Computed values

Compound & Space group & Functional & Result & observed \\
\hline
LaAu4In intermetallic & F-43m, No. 216 & r2SCAN & average QTAIM atomic volume of La 20.9 Å^3; average QTAIM atomic volume of Au 21.0 Å^3; average QTAIM atomic volume of In 22.7 Å^3 & - \\
C6H11N7O4 & P-1, No. 2 & r²SCAN+rVV10 & volume 8.3 A^3/atom & volume 8.83 Å³/atom (293 K, diffraction) \\
barium mercury sulfide BaHgS2 & Pmc21, No. 26 & r²SCAN and r²SCAN+rVV10 & ε(0) 14.5 & - \\
MnRhPtCu intermetallic & F-43m, No. 216 & r²SCAN+SOC & magnetocrystalline anisotropy energy per unit volume 5.86 MJ/m³; anisotropy energy E_ani 2.0 meV per magnetic atom & - \\
gold manganese germanide Au2MnGe & Pmma, No. 51 & r2SCAN & bare plasma frequency ωpl 4.51 eV; Fermi-surface rms average of vF 6.28 ×10⁵ m/s; ρλ 16.5 ×10⁻¹⁶ Ω m²; plasma frequency along the direction where it is lowest 3.53 eV; maximum plasma frequency 5.34 eV; product of resistivity and electron mean free path along the most favourable axis 12.7 ×10⁻¹⁶ Ω m² & - \\
Pd4Ca2SiGeSb2 & Amm2, No. 38 & r2SCAN & Debye temperature from elastic constants 232.3 K & - \\
CrMnFe2 intermetallic & P4mm, No. 99 & r2SCAN & magnetisation μ0M 1.28 T; P(EF) -22 % & - \\
strontium indium phosphide SrIn2P2 & P63/mmc, No. 194 & r²SCAN+rVV10 & magnitude of the In quadrupole coupling constant 195 MHz; highest-frequency In NQR line 32.6 MHz; principal EFG component Vzz at the P site -2.93 ×10²¹ V/m²; EFG asymmetry (P) 0.00 & - \\